Simulation summary

Within r²SCAN+rVV10, CaNbRh (P4/nmm, tetragonal) is found to have an average volume per atom of 21.2 Å³ per atom. Within GGA-PBEsol, YCo2Ge2 (I4/mmm, tetragonal) is found to have an average volume per atom of 15.2 Å³ per atom. RuAu5 (Cmmm) was studied in HSE (remark: doubtful: the cell isn't fully relaxed), where its average volume per atom equals 17.3 Å³ per atom. ordered Zr0.75Ti0.25Se2 (Cmmm, orthorhombic) (+1.5% uniaxial deformation along [010]) was studied in GFN1-xTB (tight binding), where its average volume per atom equals 24.6 Å³ per atom. Within GGA-PBEsol, nickel oxide (Fm-3m, cubic) (remark: not the ground state; doubtful) is found to have an average volume per atom of 8.7 Å³ per atom. In the lab, it shows a volume of 9.11 Å³/atom (diffraction). V5Ru2Rh (I4/mmm, tetragonal) was studied in r²SCAN, where its average volume per atom equals 13.4 Å³ per atom. Within r²SCAN+U, vanadium(II) phosphate (C2/m, monoclinic) is found to have an average volume per atom of 10.3 Å³ per atom. Within r²SCAN, LaMnSbO6 (P-31c, trigonal) is found to have an average volume per atom of 13.2 Å³ per atom. CrZn6Ga6 (C2/m, monoclinic) was studied in r²SCAN, where its average volume per atom equals 16.0 Å³ per atom. Cs2PuO2Br4 (P21/c) was studied in r²SCAN+U, where its average volume per atom equals 34.4 Å³ per atom. Within PET-OMat-S (machine-learned potential), B3P2Sb (Imm2, orthorhombic) (+2.4% uniaxial deformation along [100]) is found to have an average volume per atom of 13.9 Å³ per atom. Within r²SCAN+rVV10, KNaAuSb (Amm2, orthorhombic) is found to have an average volume per atom of 29.4 Å³ per atom.